Simulation summary

the Hubbard-I limit (on PBEsol, with multiplets scaled to measurement) run on Ba2EuTaO6 [R-3, no. 148] finished: charge-transfer energy from the filled bands to the 4f shell = 3.32 eV, valence of the lanthanide in the Hubbard-I limit = 3
the Hubbard-I limit (on PBEsol, with multiplets scaled to measurement) run on NaEuMo2O8 [C2/m, no. 12] finished: charge-transfer energy from the filled bands to the 4f shell = 3.5 eV, valence of the lanthanide in the Hubbard-I limit = 3
the Hubbard-I limit (on PBEsol, with multiplets scaled to measurement) run on EuOCl [R-3m] finished: charge-transfer energy from the filled bands to the 4f shell = 3.2 eV, valence of the lanthanide in the Hubbard-I limit = 3
the Hubbard-I limit (on PBEsol, with multiplets scaled to measurement) run on RbEuO2 [R-3m, no. 166] finished: charge-transfer energy from the filled bands to the 4f shell = 3.15 eV, valence of the lanthanide in the Hubbard-I limit = 3